When orthorhombic Al₄Bi₂O₉ (Pbam) is calculated with r2SCAN meta-GGA, the highest phonon frequency ω_max is 949 cm⁻¹, the highest zone-centre LO frequency is 949 cm⁻¹, the mean phonon frequency is 422 cm⁻¹, the Debye temperature from the first moment of the phonon density of states is 810 K, the largest phonon band gap is 48 cm⁻¹ and the energy of zero-point lattice vibrations is 78.5 meV atom⁻¹. When hexagonal NdGa₂ (0001) on polar orthorhombic ZrO₂ (100) is calculated with r²SCAN+rVV10 with HSE06 band edges (remark: this method failed a lab check: a barrier's change between two metals on one substrate; 4f levels left out), the n-type SBH is 0.93 eV and the p-type SBH is 4.57 eV. We ran r2SCAN meta-GGA on Ba6Au3Sn (P21/m) and found that its mean net atomic charge of Ba from Bader analysis is 1.11 e, its mean net atomic charge of Au from Bader analysis is -1.56 e and its mean net atomic charge of Sn from Bader analysis is -2.00 e. When triclinic C₉H₆Br₂Cl₂N₄O₂ (P-1) is calculated with r²SCAN+rVV10 shifted to the HSE06 gap, the calculated optical absorption onset relative to Eg is 0.12 eV, the absorption threshold for vertical transitions at α = 10 μm⁻¹ is 3.51 eV, the 589 nm absorption coefficient due to k-conserving transitions is 3.9 per μm and the ideal solar cell efficiency η (thickness L = 0.5 μm, direct absorption) is 14.6 %. When tetragonal GaRhNiZr (I-4m2) is calculated with r2SCAN meta-GGA, the magnitude of CQ(Ga) is 9.32 MHz and the position of the highest-frequency peak in the gallium NQR spectrum is 4.66 MHz. When a pair made of an O-for-C substitution and antisite Si on the C sublattice in 4H-silicon carbide (P6₃mc) is calculated with r2SCAN meta-GGA, the binding energy for O_C•• + Si_C× → (O_C–Si_C)•• (isolated defects minus complex) is 0.11 eV and the binding energy for O_C× + Si_C× → (O_C–Si_C)× (isolated defects minus complex) is 1.39 eV. We ran DD-RSH-CAM on tetragonal ZnCu₂I₄ (I-42m) (+2% axial strain in the [100] direction) and found that its calculated energy band gap is 4.17 eV. When ZnCu2I4 (I-42m) is measured, the band gap is 3.1 eV (film, optical absorption). We ran r²SCAN+rVV10 on CH4FMgNa3O7P2 (P21/m) and found that its C11 is 70.6 GPa, its C12 is 29.1 GPa, its C13 is 40.6 GPa, its C22 is 119 GPa, its C23 is 39.4 GPa and its C33 is 105 GPa. We ran r2SCAN meta-GGA on monoclinic IrMgPb₂O₆ (P2₁/c) and found that its formation enthalpy is -1.44 eV/atom. When ErZnGa (P63mc) is calculated with r2SCAN meta-GGA, the ε2 at 0.5 eV excluding the intraband (Drude) term is 4.5, the ε2 at 0.75 eV excluding the intraband (Drude) term is 2.0, the ε2 at 1 eV excluding the intraband (Drude) term is 27, the ε2 at 1.25 eV excluding the intraband (Drude) term is 26, the ε2 at 1.5 eV excluding the intraband (Drude) term is 50 and the ε2 at 2 eV excluding the intraband (Drude) term is 25. When rhombohedral TlRuS₂O₈ (R-3) is calculated with r2SCAN meta-GGA, the size of the spin moment per ruthenium atom with spin-orbit interaction included is 0.63 μ_B. We ran r2SCAN meta-GGA on Mn2Pd7Au3 (Fmmm) and found that its Mn–Pd nearest-neighbor distance is 2.78 Å, its Pd–Au nearest-neighbor distance is 2.78 Å and its shortest Pd–Pd distance is 2.80 Å. When BaSrGaGeN (P21/m) (at 300 K) is calculated with r²SCAN+rVV10, the lattice thermal conductivity along the a axis within a single 100 nm grain is 1.6 W/(m·K), the intragranular κ_lat along the b axis (grain size 100 nm) is 3.4 W/(m·K) and the c-axis lattice thermal conductivity of a single 100 nm grain is 1.4 W/(m·K). We ran PET-OMat-S (machine-learned potential) on a neutral Ga-site vacancy (site 3 of 4) in monoclinic Ga₄InAs₄Sb (Cm) (pure-element reservoirs, 30-atom supercell) and found that its ΔEf is 2.79 eV. We ran r2SCAN meta-GGA on MoIr2 (Pnma) and found that its plasma frequency ωp is 3.80 eV, its √⟨v_F²⟩ is 4.53 ×10⁵ m/s, its product of resistivity and mean free path is 18.0 ×10⁻¹⁶ Ω m², its lowest Drude plasma frequency is 3.31 eV, its max. plasma freq. is 4.44 eV and its resistivity × MFP along the best axis is 13.4 ×10⁻¹⁶ Ω m². We ran r2SCAN meta-GGA on tetragonal CuPd₄Ca₂As₃ (P-4m2) and found that its calcium 3d density of states at the Fermi energy per eV per calcium atom is 0.31, its palladium 4d density of states at the Fermi energy per eV per palladium atom is 0.41, its copper 3d density of states at the Fermi energy per eV per copper atom is 0.13, its arsenic 4s density of states at the Fermi energy per eV per arsenic atom is 0.040 and its arsenic 4p density of states at the Fermi energy per eV per arsenic atom is 0.58.